Within hybrid DFT (HSE06), La2CoIrO6 (space group P21/c) is found to have a calculated band gap of 1.31 eV. Experiment gives La2CoIrO6 (P21/c) a band gap of 0.26 eV (thermal activation of resistivity).
Within HISS+SOC, CaZrO3 (space group Cmcm) is found to have a calculated band gap of 5.47 eV.
Within r2SCAN+D3(BJ), YBi3Se4F4 (space group P3m1, no. 156) is found to have a calculated band gap of 2.10 eV.
A 2D sheet of indium(I) oxide (parallel-stacked bilayer with In directly above non-interfacial In) was studied in rev-vdW-DF2, where its calculated band gap equals 0.00 eV.